At the DFT-HSE06 level, AgCl8K2Pu [No. 10] shows a theoretical smallest direct gap of 1.56 eV.

According to DFT-r2SCAN, Ra2La4CuPtO10 [Cmmm] has a Js of 0.041 T.

According to r²SCAN with HSE06 band edges, the Ga3Al/a-HfO2 interface (remark: a learned potential made the glass; doubtful) has a Schottky barrier to the valence band of 4.176 eV.

According to r²SCAN+rVV10, antiperovskite OSnSr3 has an elastic shear modulus of 41.6 GPa, a Young's modulus of 98.0 GPa, a ν of 0.18, a calculated density of 4.91 g cm⁻³, a bulk modulus of 50.9 GPa and a universal elastic anisotropy index of 0.00. In the lab, it shows a density of 4.78 g/cm³ (perovskite type).

At the optB88-vdW level, Al3N2P [No. 156] (shear strain of +4.5% between the [0001] and [11-20] directions) shows a DOS near EF (about ±0.4 eV) of 0.047 states/eV per atom.

According to DFT-r2SCAN, AgNpO8Pb2 [No. 12] has a minimum Np–O interatomic distance of 1.88 Å, a minimum Ag–O interatomic distance of 2.07 Å and a minimum Pb–O interatomic distance of 2.17 Å.

According to r²SCAN and r²SCAN+rVV10, In3AlSb4 [I-42m] has a highest polar LO phonon frequency of 309 cm⁻¹.

According to DFT-HSE06, a (100)-oriented strontium zinc oxide surface [No. 62] (8.7 Å thick film) (remark: doubtful: the cells may differ in a second way, such as a distortion that only some of them made, so their differences needn't come from the stated change) has a surface energy σ of 1.0 J/m^2.

According to DFT-r2SCAN, SrCaNi2 [Amm2] has a zz component of the Sr electric-field-gradient tensor in its principal axis system of 3.89 ×10²¹ V/m², an asymmetry parameter η of the Sr EFG tensor of 0.89, a Sr quadrupolar coupling magnitude of 28.7 MHz, a frequency of the uppermost Sr NQR line of 4.47 MHz, a zz component of the Ca electric-field-gradient tensor in its principal axis system of -2.25 ×10²¹ V/m² and an asymmetry parameter η of the Ca EFG tensor of 0.03.

At the HSE06 + SOC level, p-type carriers in Ca3Li4N6Si2 [No. 12] shows a maximum S²σ/τ at room temperature of 13 ×10¹⁰ W/(m K² s), a maximum S²σ/τ at 600 K of 29 ×10¹⁰ W/(m K² s) and a maximum S²σ/τ at 900 K of 39 ×10¹⁰ W/(m K² s).

According to DFT-HSE06, CaRuO3 [R-3c] has a theoretical band gap in one spin channel of 2.43 eV.

At the r²SCAN+U level, LaO12Sr3Ti4 [No. 38] shows a Js of 0.048 T and a spin polarization at the Fermi level of 88 %.

According to DFT-r2SCAN, NiZn4 [I4/m] has an average QTAIM atomic volume of Ni of 13.2 Å3 and an average QTAIM atomic volume of Zn of 12.8 Å3.

At the DFT-r2SCAN level, GeY2Zn [No. 11] shows a C44 of 70.3 GPa, a C55 of 38.2 GPa, a C66 of 53.9 GPa, a C15 of -2.7 GPa, a C25 of 5.1 GPa and a C35 of -10.0 GPa.

According to r²SCAN+rVV10 with HSE06 band edges, the point defect Sb(Ge) in GeSe3Tl2 [No. 2] has a (+/-) level relative to the valence band maximum of 0.57 eV and a (+/-) level's depth below the conduction band minimum of 1.03 eV.

At the DFT-r2SCAN level, MgTiNi14 [P4/mmm] shows a magnetic moment of 0.5 μB per atom.

At the DFT-r2SCAN level, AlCu3Ti [No. 166] (R-3m ordering, 57% unlike pairs) shows a DOS near EF (about ±0.4 eV) of 0.455 states/eV per atom, a spin polarisation in the vicinity of the Fermi level of 15.28 % and a maximum local spin moment of 0.513 μB.

According to DFT-HSE06, migration of the lithium interstitial in magnesium oxide (charge state +1) (remark: this method missed its lab check) has a three-dimensional diffusion barrier of 1.42 eV.

At the r²SCAN+U level, Ag2FeO6Te [No. 148] shows a heat of formation of -0.9 eV atom⁻¹.

According to DFT-HSE06, interstitial H in BaLaAuTeSe2 [Cmcm] has a (+/-) level relative to the valence band maximum of 1.00 eV and a (+/-) level's depth below the conduction band minimum of 0.76 eV.

According to r²SCAN+rVV10 with HSE06 band edges, a MoP(10-11) [P-6m2]/CdZnTe2(100) [P-4m2] [zincblende (110)] stack (remark: this method failed a lab check: a barrier's change between two metals on one substrate) has a Schottky barrier to the conduction band of 1.29 eV and a Schottky barrier to the valence band of 0.24 eV.

According to DFT-r2SCAN, Al5Cu2Hf [No. 139] has an absorptive part of the interband relative permittivity at 0.5 eV of 52, an absorptive part of the interband relative permittivity at 0.75 eV of 25, an absorptive part of the interband relative permittivity at 1 eV of 34, an absorptive part of the interband relative permittivity at 1.25 eV of 33, an absorptive part of the interband relative permittivity at 1.5 eV of 29 and an absorptive part of the interband relative permittivity at 2 eV of 28.

According to DFT-r2SCAN, CMgTi2Zr [No. 123] has a mean atoms-in-molecules (AIM) charge on Mg of 1.40 e, a mean atoms-in-molecules (AIM) charge on Zr of 0.21 e, a mean atoms-in-molecules (AIM) charge on Ti of 0.60 e and a mean atoms-in-molecules (AIM) charge on C of -2.82 e.

At the DFT-PBEsol level, Cu2La2PSb [No. 187] (with the lattice vectors of La2Pt2SbP) shows a DOS near EF (about ±0.2 eV) of 0.911 states/eV per atom, a direction-averaged Drude plasma frequency of 3.109 eV, a Drude ħω_p (ab-plane component) of 3.419 eV, a bare c-axis plasma frequency ωp,c of 2.372 eV, a product of resistivity and electron mean free path, averaged over directions of 15.62 10⁻¹⁶ Ω m² and a ρλ figure of merit for basal-plane transport of 13.76 10⁻¹⁶ Ω m².

According to r²SCAN+rVV10, scandium sesquichloride [No. 12] has a minimum Sc–Cl interatomic distance of 2.49 Å.

According to r²SCAN+U, Cl2I4K2Np [No. 12] has a volume per atom of 41 Å^3/atom.

According to DFT-PBEsol, chalcopyrite silver gallium telluride (+0.5% (001) biaxial strain) has a theoretical smallest direct gap of 0.265 eV. Experimentally, unstrained AgGaTe2 (I-42d) has a band gap of 1.32 eV.

According to DFT-r2SCAN, pyrite-type magnesium ditelluride [No. 205] has a volume per atom of 30 Å^3/atom. Experiment gives MgTe2 (Pa-3) a volume of 28.89 Å³/atom (diffraction).

At the DFT-r2SCAN level, Ca3In4Mg7 [No. 12] shows a ρλ figure of merit along the worst transport axis of 28.2 ×10⁻¹⁶ Ω m².

According to DFT-r2SCAN, inverse perovskite InNNd3 has a ħω_ph at 50% of cumulative ρ(77 K) of 11 meV.

At the DFT-r2SCAN level, Cu2InS4Sr [No. 121] shows a zz component of the Sr electric-field-gradient tensor in its principal axis system of -1.00 ×10²¹ V/m², an asymmetry parameter η of the Sr EFG tensor of 0.00, a Sr quadrupolar coupling magnitude of 7.38 MHz, a frequency of the uppermost Sr NQR line of 1.23 MHz, a zz component of the Cu electric-field-gradient tensor in its principal axis system of 2.92 ×10²¹ V/m² and an asymmetry parameter η of the Cu EFG tensor of 0.00.

According to DFT-r2SCAN, Ca4Sn2N [I41/amd] has an average QTAIM atomic volume of Ca of 14.9 Å3, an average QTAIM atomic volume of Sn of 46.2 Å3 and an average QTAIM atomic volume of N of 19.9 Å3.